First-principles data

Task: estimate the DD-RSH-CAM result for a neutral fluorine self-interstitial (F$_{i}$) in monoclinic InCrGaF$_{6}$ [C2] (27 atoms/cell).
Answer: computed widest gap near the Fermi level 5.886 eV, computed gap between filled and empty levels 5.886 eV, net spin moment of the cell 11 μB and largest spin moment on one atom 3.401 μB

Q: What does hybrid DFT (HSE06) give for a substitutional arsenic impurity at the sulfur site (As$_{S}$) (site 2 of 2) in monoclinic MgCu$_{2}$SiS$_{3}$Se [Cm] (1 of 12 replaced)?
A: The computed widest gap near the Fermi level is 2.038 eV and the computed gap between filled and empty levels is 0.000 eV.

Q: What does r2SCANh give for a neutral S-on-Hg antisite (site 1 of 2) in Hg2Zn4S5Se [P3m1] (36-atom cell)?
A: The computed widest gap near the Fermi level is 1.700 eV and the computed gap between filled and empty levels is 1.700 eV.

Q: What does hybrid DFT (HSE06) give for K2NiF4-type dicalcium silicate?
A: The computed widest gap near the Fermi level is 6.201 eV and the computed gap between filled and empty levels is 6.201 eV.

Task: estimate the HISS result for HfSnGe2O8 [Cmmm].
Answer: computed widest gap near the Fermi level 5.059 eV and computed gap between filled and empty levels 5.059 eV

Q: What does CAM-B3LYP give for a substitutional chromium impurity at the molybdenum site (Cr$_{Mo}$) in monoclinic zinc molybdate (ZnMoO$_{4}$) [P2$_{1}$/c] (1 of 4 replaced) (remark: doubtful: the cell isn't fully relaxed)?
A: The computed widest gap near the Fermi level is 7.885 eV and the computed gap between filled and empty levels is 7.885 eV.
In experiments on undoped ZnMoO4 (wolframite, P2/c), the band gap is 3.22 eV.

Q: What does DFT (LDA) give for orthorhombic scandium(III) sulfide (Sc$_{2}$S$_{3}$) [Fddd]?
A: The computed widest gap near the Fermi level is 0.636 eV and the computed gap between filled and empty levels is 0.636 eV.
In experiments on Sc2S3 (Fddd), the band gap is 2.8 eV.

Q: What does hybrid DFT (HSE06) give for gadolinium zirconate pyrochlore?
A: The computed widest gap near the Fermi level is 4.648 eV, the computed gap between filled and empty levels is 4.648 eV and the largest spin moment on one atom is 6.934 μB.

Q: What does MN15 give for a substitutional phosphorus impurity at the sulfur site (P$_{S}$) (site 4 of 4) in trigonal Hf$_{2}$SnS$_{4}$Se$_{2}$ [P3m1] (1 of 16 replaced) (remark: doubtful: a missing or small moment may come from starting with too little spin, or none)?
A: The computed widest gap near the Fermi level is 0.858 eV, the computed gap between filled and empty levels is 0.000 eV, the net spin moment of the cell is 0.000 μB and the largest spin moment on one atom is 0.000 μB.

Q: What does hybrid DFT (HSE06) give for a neutral sodium vacancy (V$_{Na}$) in tetragonal CsRbNa$_{2}$S$_{2}$ [P4mm] (48 atoms/cell) (remark: doubtful: the k-mesh, or the interpolation on it, may be too coarse)?
A: The computed widest gap near the Fermi level is 3.166 eV.

Q: What does DFT (r2SCAN) give for a substitutional antimony impurity at the sulfur site (Sb$_{S}$) (site 2 of 3) in monoclinic Mg$_{2}$Cd$_{3}$S$_{3}$Te$_{2}$ [Cm] (1 of 9 replaced)?
A: The computed widest gap near the Fermi level is 1.030 eV and the computed gap between filled and empty levels is 0.000 eV.

Task: estimate the hybrid DFT (HSE06) result for a substitutional rhodium impurity at the silicon site (Rh$_{Si}$) in beta-lutetium pyrosilicate (dopant: Rh, 16.7%).
Answer: computed widest gap near the Fermi level 2.588 eV, computed gap between filled and empty levels 2.588 eV, net spin moment of the cell 1 μB and largest spin moment on one atom 0.519 μB
In experiments on undoped Lu2Si2O7 (C2/m), the optical gap is 7.15 eV (10 K, exciton peak in synchrotron VUV luminescence excitation).

Task: estimate the hybrid DFT (HSE06) result for a neutral oxygen interstitial (O$_{i}$) in rhombohedral Rb$_{3}$BiF$_{6}$ [R3] (30 atoms/cell).
Answer: computed widest gap near the Fermi level 3.217 eV, computed gap between filled and empty levels 1.640 eV, net spin moment of the cell 2 μB and largest spin moment on one atom 1.199 μB

Task: estimate the SOGGA result for a substitutional bismuth impurity at the silver site (Bi$_{Ag}$) in tetragonal silver aluminum telluride (AgAlTe$_{2}$) [I$\bar{4}$2d] (1 of 8 replaced).
Answer: computed widest gap near the Fermi level 0.513 eV and computed gap between filled and empty levels 0.513 eV
In experiments on undoped AgAlTe2 (I-42d), the band gap is 2.3 eV.

Task: estimate the r2SCAN+rVV10 result for a two-dimensional (2D) nanosheet of ordered WS$_{1.5}$Te$_{0.5}$.
Answer: computed widest gap near the Fermi level 1.697 eV and computed gap between filled and empty levels 1.697 eV

Task: estimate the optPBE-vdW result for Pt substituting for Ag (site 1 of 2) in Fr2Ag2HfSe4 [C2] (1 in 8).
Answer: computed widest gap near the Fermi level 0.862 eV and computed gap between filled and empty levels 0.271 eV

Q: What does hybrid DFT (HSE06) give for a substitutional chromium impurity at the copper site (Cr$_{Cu}$) in cubic copper nitride (Cu$_{3}$N) [Pm$\bar{3}$m] (dopant: Cr, 4.17%)?
A: The computed widest gap near the Fermi level is 0.508 eV, the computed gap between filled and empty levels is 0.508 eV and the net spin moment of the cell is 5 μB.
As measured, undoped Cu3N (Pm-3m) has a band gap of 1.75 eV.

Q: What does DD-PBE0 give for a substitutional vanadium impurity at the silver site (site 1 of 2) in orthorhombic Ag$_{3}$PSe$_{4}$ [Pmn2$_{1}$] (dopant: V, 8.33%)?
A: The computed widest gap near the Fermi level is 0.894 eV and the computed gap between filled and empty levels is 0.894 eV.

Q: What does DSH give for a neutral magnesium vacancy (V$_{Mg}$) in rhombohedral MgIn$_{2}$SnO$_{6}$ [R3] (40 atoms/cell)?
A: The computed widest gap near the Fermi level is 1.518 eV, the net spin moment of the cell is 2 μB and the largest spin moment on one atom is 0.524 μB.

Q: What does AM05 give for triclinic Cd$_{2}$Zn$_{5}$Te$_{7}$ [P1]?
A: The computed widest gap near the Fermi level is 0.942 eV and the computed gap between filled and empty levels is 0.942 eV.

Task: estimate the hybrid DFT (HSE06) result for akimotoite (magnesium metasilicate).
Answer: computed widest gap near the Fermi level 8.140 eV and computed gap between filled and empty levels 8.140 eV
Experimentally, MgSiO3 (enstatite, Pbca) has a band gap of 8.8 eV (300 K, normal-incidence specular reflectance).

Q: What does hybrid DFT (HSE06) give for tetragonal AgCuHgSiSe$_{4}$ [I$\bar{4}$]?
A: The computed widest gap near the Fermi level is 0.857 eV and the computed gap between filled and empty levels is 0.857 eV.

Q: What does r2SCAN+rVV10 give for a substitutional lead impurity at the barium site (Pb$_{Ba}$) in orthorhombic BaSc$_{2}$ZrO$_{6}$ [Pmn2$_{1}$] (1 of 4 replaced)?
A: The computed widest gap near the Fermi level is 3.983 eV and the computed gap between filled and empty levels is 3.983 eV.

Task: estimate the TASK result for a neutral phosphorus self-interstitial (P$_{i}$) in rhombohedral Al$_{7}$P$_{6}$Sb [R3] (56 atoms/cell).
Answer: computed widest gap near the Fermi level 0.756 eV and computed gap between filled and empty levels 0.000 eV